Computed values

According to MACE-MPA-0 (machine-learned potential), Te3MoO12 (P4/mmm) has an average volume per atom of 14.0 Å³ per atom.
According to rSCAN, w-BN (#186) has an average volume per atom of 5.9 Å³ per atom. Measurements on BN (F-43m) find a volume of 5.91 Å³/atom (diffraction).
At the GGA-PBEsol level, TiTa2NbC4 (#119) shows an average volume per atom of 10.7 Å³ per atom.
According to PW91, B3 BeTe (-2% uniaxial strain along [111]) has an average volume per atom of 22.5 Å³ per atom.
At the r²SCAN level, BaTeI (#12) shows an average volume per atom of 40.1 Å³ per atom.
At the r²SCAN level, B1 InSb shows an average volume per atom of 28.2 Å³ per atom. Measurements on InSb (F-43m) find a volume of 33.85 Å³/atom (diffraction).
According to HSE, RbLiAg3Cl5 (#1) has an average volume per atom of 26.3 Å³ per atom.
According to r²SCAN, wurtzite AlN (P63mc) has an average volume per atom of 10.4 Å³ per atom. In the lab, it shows a volume of 10.43 Å³/atom (diffraction).